First-principles data

DFT (PBEsol) run on perovskite KZnF3 (Pm-3m) finished: bulk modulus B0 = 82 GPa; vs lab value: bulk modulus 80 GPa (adiabatic)
r²SCAN with independent particles and optB86b-vdW's gap, where absorption reaches 1 per μm run on Sn₂NBr (C2/c, monoclinic) (remark: by direct transitions alone, 1.08 eV above the indirect gap) finished: photon energy at α = 1 × 10⁴ cm⁻¹ = 1.27 eV
r2SCAN meta-GGA run on Li₂GeO₃ (C2/c, monoclinic) finished: crystal density = 4.58 g cm⁻³, E_hull (compound itself excluded from the hull) = 55 meV per atom, cohesive energy per atom = 4.67 eV atom⁻¹; vs lab value: Li2GeO3 (Cmc21): density 3.53 g/cm³ (294 K)
PET-MAD-S 1.6 (machine-learned potential) run on fluorite-type CoSi₂, -1% uniaxial strain parallel to [110] finished: V/N = 12.4 Å³/atom; vs lab value: unstrained CoSi2 (Fm-3m): volume 12.87 Å³/atom (diffraction)
DFT (PBEsol) run on D022 NbAl₃ finished: density of states within about 0.2 eV of the Fermi energy = 0.163 states/eV per atom, Fermi-surface average of vF = 2.930 10⁵ m/s, Hill shear modulus = 110.6 GPa, isotropic Young's modulus in the Voigt–Reuss–Hill (VRH) scheme = 260.1 GPa, elastic stiffness coefficient c11 = 257.8 GPa, elastic stiffness coefficient c12 = 101.7 GPa
DFT (PBE) run on K₂HfSb₂ (Ibam, orthorhombic) finished: crystal density = 4.08 g cm⁻³, E_hull (compound itself excluded from the hull) = 22 meV per atom, cohesive energy per atom = 3.16 eV atom⁻¹
r2SCAN meta-GGA run on KTlF₄ (P4/mmm, tetragonal) finished: total magnetic moment per atom = 0.00 μB per atom
DFT (PBEsol) run on Li4H3I (Pm-3m) finished: Debye temperature from elastic constants = 399.9 K